Calculated properties

| compound | space group | system | method | remark | result | experiment |
|---|---|---|---|---|---|---|
| orthorhombic Ni4Ca4Si3 | Cmcm, #63 | - | r2SCAN meta-GGA | - | unscreened plasma energy of free electrons 3.65 eV; least unscreened plasma energy over polarisations 0.93 eV; lowest plasmon 13.67 eV; plasmonic quality −ε1/ε2 at 633 nm 0.24; sunlight absorbed by an opaque piece 45 %; daylight through a 10 nm film 38 % | - |
| vanadomalayaite (VCaSiO5) | - | - | r2SCAN+U | - | shear modulus 73.8 GPa; Young's modulus 189 GPa; Poisson ratio 0.28; density 3.68 g/cm³; hydrostatic bulk modulus 137 GPa; universal anisotropy index 1.6 | - |
| monoclinic Sn2Mg2As3P | C2, #5 | - | r2SCAN+rVV10 and r2SCAN | signs depend on the cell's orientation | piezoelectric stress coefficient (e14) -0.04 C/m²; piezoelectric stress coefficient (e16) 0.09 C/m²; piezoelectric stress coefficient (e21) 0.06 C/m²; piezoelectric stress coefficient (e22) 0.01 C/m²; piezoelectric stress coefficient (e23) -0.11 C/m²; piezoelectric stress coefficient (e25) -0.05 C/m² | - |
| rock-salt EuO | - | - | r2SCAN meta-GGA | - | formation energy -3.03 eV/atom | formation enthalpy = -607.92 kJ/mol (298 K) |
| alpha-Sn4Ir | - | - | r2SCAN meta-GGA | - | theoretical band gap 0.00 eV | Sn4Ir (I41/acd): band gap = 0 eV (a metal, no gap) |
| Mn2As | P4/nmm | - | r2SCAN meta-GGA | - | volume 15.7 Å³/atom | volume = 14.86 Å³/atom (diffraction) |
| rock-salt MgS | - | copper at the magnesium position | the study of a defect in DD-RSH-CAM (with r2SCAN's lattice and size correction) | - | defect's acceptor level by DD-RSH-CAM, above the valence-band top 2.41 eV; defect's deepest level by DD-RSH-CAM, from the nearer band edge 2.04 eV | - |
| Ba2AuSe | Pmmn | - | DFT (PBEsol) | without LO-TO splitting | highest zone-center phonon 120 cm-1 | - |
| BiOI on InSe | - | - | r2SCAN+rVV10 with HSE06 band edges | this method failed a lab check: barrier for holes | hole barrier from the lower sheet into the upper 0.393 eV | - |
| orthorhombic AlBa2NaO4(110) slab | Cmc21, #36 | - | r2SCAN meta-GGA | - | surface energy 0.55 J/m2 | - |
| Cs2Er2PaS6 | C2/m | - | r2SCAN+rVV10 shifted to the HSE06 gap | - | refractive index at long wavelengths 2.10; electronic permittivity 4.41; refractive index at 589 nm 2.33; birefringence at long wavelengths 0.136; birefringence at 589 nm 0.368; onset of direct absorption at 1 per μm 1.99 eV | - |
| RuPS | P21/c | electrons | HSE06 + SOC | - | highest power factor over relaxation time (300 K) 11 ×10¹⁰ W/(m K² s); highest power factor over relaxation time (600 K) 31 ×10¹⁰ W/(m K² s); highest power factor over relaxation time (900 K) 50 ×10¹⁰ W/(m K² s) | - |
| rhombohedral In3Se4 | R-3m, #166 | - | rev-vdW-DF2 | - | formation energy -0.50 eV/atom | - |
| monoclinic SnMn2F8 | C2/m, #12 | - | r2SCAN+U | - | electron mass (at 11° from the normal to the bc plane) 0.55 m_e; electron mass (across that direction) 0.61 m_e | - |
| monoclinic Tl2C2O4 | P21/c, #14 | - | r2SCAN meta-GGA | - | field gradient Vzz (Tl) -8.87 ×10²¹ V/m²; field gradient's asymmetry (Tl) 0.17; field gradient Vzz (C) 3.80 ×10²¹ V/m²; field gradient's asymmetry (C) 0.26 | - |
| orthorhombic Y2SrS4 | Cmcm, #63 | - | r2SCAN+rVV10 | - | electrons per atom (filled shells, Y 4d) 1.8; electrons per atom (filled shells, S 3p) 5.0; band centre from the valence band top (filled shells, S 3p) -1.78 eV | - |
| RuRh4Al5 | P4/mmm | - | r2SCAN meta-GGA | - | theoretical band gap 0.00 eV | - |
| MgSnSSe | - | nanosheet | WC | - | electron effective mass 0.21 m_e | - |
| triclinic CuK6Si2O8 | P-1, #2 | - | HSE06 hybrid DFT | - | theoretical band gap 3.80 eV | - |
| trigonal ZnAuLaSb2 | P3m1, #156 | - | DFT (PBEsol) | - | theoretical band gap 0.00 eV | - |
| ZrCuZn3 | P21/m | - | r2SCAN meta-GGA | - | interband ε2 (0.5 eV) 81; interband ε2 (0.75 eV) 59; interband ε2 (1 eV) 44; interband ε2 (1.25 eV) 34; interband ε2 (1.5 eV) 23; interband ε2 (2 eV) 16 | - |
| alpha-Ni2P2O7 | P21/c, #14 | at 300 kelvin | r2SCAN+U | - | lattice thermal conductivity 5.3 W/(m K); isotopically pure lattice thermal conductivity 5.3 W/(m K); lattice thermal conductivity in 100 nm grains 3.5 W/(m K); lattice thermal diffusivity 2.1 mm²/s; isochoric heat capacity 2.51 MJ/(m³ K); heat capacity weighted anharmonic linewidth percent of frequency 1.6 | - |
| hexagonal Rh6YP4 | P-6, #174 | - | r2SCAN meta-GGA | - | density 8.76 g/cm³ | - |
| orthorhombic Al4SrO7 | Pmn21, #31 | - | r2SCAN meta-GGA | - | hole mass (along c) 5.0 m_e; hole mass (along b) 10 m_e; hole mass (along a) 15 m_e | - |
| Sr(10-10) (P63/mmc) on Bi2Ru2O7(111) (Fd-3m), coincidence cell 2 | - | - | r2SCAN+rVV10 | - | work of separation 2.94 J/m²; shortest distance across 2.25 Å; contact potential -2.52 eV | - |
| Y2O3 | - | Ge migration by the vacancy mechanism, bixbyite, on Y's site, paired with a vacancy of Y, charge -2 | r2SCAN meta-GGA | this method missed its lab check | migration barrier (in all three dimensions) 2.48 eV | - |
| monoclinic Ga4Pd2Sr3 | C2/m, #12 | - | r2SCAN meta-GGA | - | nearest neighbours (Pd–Ga) 2.51 Å; nearest neighbours (Ga–Ga) 2.53 Å; nearest neighbours (Sr–Pd) 3.33 Å; nearest neighbours (Sr–Ga) 3.34 Å | - |
| cubic AlGa7Sb8 | F-43m, #216 | antimony antisite on the aluminum site | r2SCAN+rVV10 with HSE06 band edges | further charges may be stable | transition level above valence band (+2/+1) 0.34 eV; transition level below conduction band (+2/+1) 0.58 eV; transition level above valence band (+1/0) 0.74 eV; transition level below conduction band (+1/0) 0.19 eV | - |
| trigonal Al3Pt2(11-20) slab | P-3m1, #164 | 8.4 Å slab | r2SCAN+rVV10 | - | work function 4.93 eV | - |
| NbCrN/AlSb(110) metal-semiconductor junction | - | - | r2SCAN meta-GGA | - | interface energy 0.53 J/m² | - |
| tetragonal AlCuSi2As4 | I-4, #82 | temperature: 300, grain: 1000 | HSE06 hybrid DFT | - | lattice thermal conductivity in its best direction at 300 K by the Boltzmann equation in HSE06 29.67 W/(m K); mean lattice thermal conductivity with one isotope of each element at 300 K by the Boltzmann equation in HSE06 29.39 W/(m K); share of the heat-carrying phonons' scattering that is by four-phonon collisions at 300 K by the Boltzmann equation in HSE06 11.2 %; free path beyond which half of the heat is carried at 300 K by the Boltzmann equation in HSE06 393.8 nm; lattice thermal conductivity along a at 300 K by the Boltzmann equation in HSE06 29.67 W/(m K); lattice thermal conductivity along b at 300 K by the Boltzmann equation in HSE06 29.67 W/(m K) | - |
| HfV4Mo3 | P4/mmm | - | HSE06 hybrid DFT | doubtful: it includes the strain energy of another functional's geometry | formation energy 0.01 eV/atom | - |